DFT results

Task: estimate the r²SCAN+rVV10 result for an Ag(001) coating on AlF₃(10−10).
Answer: interface spacing 2.48 Å

Q: What does HSE06 give for Bi on Nd's site in NdBi2O4Br [P4/mmm] (remark: further charges may be stable; 4f levels left out)?
A: The E(+2/0) - E_VBM is 0.46 eV and the E_CBM - E(+2/0) is 1.68 eV.

Task: estimate the r²SCAN with HSE06 band edges result for a Li_{Ca} center in Al₂Ca₃P₄ [C2/c, #15] (site 8f at 0.12 0.37 0.97, in the growth that favours it most).
Answer: formation energy (EF = Eg/2) 0.27 eV

Q: What does r²SCAN+rVV10 with HSE06 band edges give for 1L-WSSe (S side down) contacted by Td-WTe₂ (remark: this method failed a lab check: a barrier's change between two contacts, against spectra)?
A: The electron injection barrier is 0.570 eV and the hole injection barrier is 1.36 eV.

Q: What does r2SCAN give for CuNiNb [I4mm, #107]?
A: The density ρ is 8.923 g/cc, the mean nearest-neighbour distance is 2.553 Å, the a is 3.151 Å, the lattice constant c is 8.064 Å and the mean distance between the niobium site and the 10 closest atoms is 2.634 Å.

Q: What does r²SCAN+rVV10 give for 1L-GeS contacted by HfTe₂?
A: The unrelaxed interfacial cleavage energy is 0.290 J m-2, the interface distance d is 3.34 Å, the work function Φ of the contact is 4.84 eV and the shift of the vacuum level caused by the 2D overlayer is 0.0325 eV.

Q: What does r²SCAN+rVV10 with HSE06 band edges give for cubic ZnS(110) with a SnO₂(100) overlayer?
A: The valence band step from ZnS to SnO₂ is -1.80 eV and the conduction band step from ZnS to SnO₂ is -2.35 eV.

Q: What does r2SCAN give for GaIn₂ [I4/mcm, #140]?
A: The width of the photon-energy range with hyperbolic dispersion is 0.00 eV and the interband ε2 averaged over 800–2500 nm is 82.

Task: estimate the r²SCAN+rVV10 result for PuBr3-type neodymium tribromide (at 600 K).
Answer: median mean free path Λ of thermal energy carriers 6.0 nm, median group speed of heat-conducting phonon modes 1.6 km/s and median phonon lifetime (heat-carrying modes) 3.7 ps

Q: What does r²SCAN, corrected for spin-orbit coupling give for β-Ti3Au [Pm-3n]?
A: The heat of formation is -0.42 eV per atom.

Task: estimate the r²SCAN with HSE06 band edges result for a Fe_{Zn} center in ZnBeGe₂As₄ [I-4, #82].
Answer: number of unpaired spins in charge state +1 5, number of unpaired spins in charge state 0 4 and number of unpaired spins in charge state -1 3

Q: What does r2SCAN give for Y2UPuO8 [Pmmm]?
A: The m*_DOS (electrons) is 5.5 m₀, the effective DOS Nc (T = 300 K) is 3.2e+20 cm⁻³, the energy separation to the next conduction band of the same spin is 0.00 eV, the spin splitting between the conduction band edges is 0.06 eV, the mh is 7.4 m₀ and the density of states effective mass of holes is 6.0 m₀.

Task: estimate the PET-MAD-S 1.6 (machine-learned potential) result for Zn₃Cd₂S₃Se₂ [R3m, #160].
Answer: softest optical mode frequency at q = 0 (negative if unstable) 27.02 1/cm

Q: What does HSE06 give for the Ge 3d5/2 photoelectron line of chalcopyrite-type zinc germanium diphosphide?
A: The core-level binding energy referenced to the VBM is 29.31 eV.

Task: estimate the r²SCAN + spin-orbit coupling result for ZrNa₂TeS₂ [C2/m, #12].
Answer: spin splitting of the valence band 0.00 meV, spin-splitting parameter α of the valence band 0.00 eV Å, spin splitting ΔCB 0.00 meV and spin-splitting parameter α of the conduction band 0.00 eV Å

Q: What does PBEsol give for the (11-20) surface of BaScIrO6 [P312] (10.6 Å film)?
A: The surface energy is 0.68 J m-2.

Q: What does r2SCAN give for LuRbF₄ [Cmcm, #63]?
A: The average net Bader charge per Rb atom is 0.92 e, the average net Bader charge per Lu atom is 2.36 e and the average net Bader charge per F atom is -0.82 e.

Task: estimate the r2SCAN result for FeCeGe₃ [I4mm, #107].
Answer: Ce-5d N(EF) per eV per Ce atom 0.23, Ce-4f N(EF) per eV per Ce atom 0.64, Fe-3d N(EF) per eV per Fe atom 0.88, Ge-4s N(EF) per eV per Ge atom 0.035 and Ge-4p N(EF) per eV per Ge atom 0.17

Task: estimate the rVV10 result for TiSnS2Te2 [P3m1] (on the lattice of ZrSnS2Te2).
Answer: softest optical mode frequency at q = 0 (negative if unstable) 17.67 1/cm

Q: What does r2SCAN give for VTiSb [Pmmn, #59]?
A: The modulus of the Ti atomic spin moment with SO coupling is 0.62 μB and the modulus of the V atomic spin moment with SO coupling is 1.52 μB.

Task: estimate the PBEsol result for Pb₂Rh₃Ba [P6/mmm, #191] (remark: without LO-TO splitting).
Answer: highest phonon wavenumber at q = 0 (without LO–TO splitting) 210 1/cm

Task: estimate the r2SCAN result for Sc₆Si₂Se₃S [C2/m, #12].
Answer: 44 component of the elastic stiffness tensor in Voigt notation 79.5 GPa, 55 component of the elastic stiffness tensor in Voigt notation 51.2 GPa, 66 component of the elastic stiffness tensor in Voigt notation 47.1 GPa, 15 component of the elastic stiffness tensor in Voigt notation 14.5 GPa, 25 component of the elastic stiffness tensor in Voigt notation -8.3 GPa and 35 component of the elastic stiffness tensor in Voigt notation -7.8 GPa

Q: What does HSE06 give for MnLiRb₂Br₆ [P-3m1, #164]?
A: The calculated energy gap is 0.00 eV.

Q: What does SevenNet-0 (machine-learned potential) give for Ni₅CoPtRu [P4/mmm, #123]?
A: The bulk modulus B is 223 GPa.

Task: estimate the r²SCAN+rVV10 result for PuHgCs₂Cl₆ [Pmmn, #59].
Answer: cell volume per atom 38.3 Å³ per atom

Q: What does r2SCAN give for TiZr₂Pb₃O₉ [Cm, #8]?
A: The calculated energy gap is 3.26 eV.

Task: estimate the r2SCAN result for the interface between Hf₂Si and Si(111), with segregated In.
Answer: interface energy per unit area 1.03 J m-2

Task: estimate the SevenNet-0 (machine-learned potential) result for TlIrTe2 [P-3m1].
Answer: bulk modulus B 36 GPa

Task: estimate the r²SCAN+U+rVV10 result for NiPNO5 [Pmn21].
Answer: average net Bader charge per Ni atom 1.40 e, average net Bader charge per P atom 3.86 e, average net Bader charge per N atom 0.81 e and average net Bader charge per O atom -1.22 e

Experiment gives unstrained MnS2 (Pa-3) a volume of 18.76 Å³/atom (diffraction).
Task: estimate the optPBE-vdW result for manganese disulphide [P6₃mc, #186] (-1.2% biaxial strain in the (0001) plane).
Answer: cell volume per atom 18.6 Å³ per atom

Task: estimate the r²SCAN+rVV10 with HSE06 band edges result for I-42d ZnSnP2(110) on F-43m InP(110).
Answer: valence band step from InP to ZnSnP₂ 0.0482 eV and conduction band step from InP to ZnSnP₂ 0.383 eV

Task: estimate the r2SCAN result for Ce6PSe3S2 [C2/m].
Answer: Ce 5d PDOS per atom integrated over occupied states 2.0, Ce 4f PDOS per atom integrated over occupied states 1.2, occupied Ce 4f band center relative to the Fermi level -0.58 eV, P 3p PDOS per atom integrated over occupied states 3.7, occupied P 3p band center relative to the Fermi level -2.92 eV and Se 4p PDOS per atom integrated over occupied states 4.5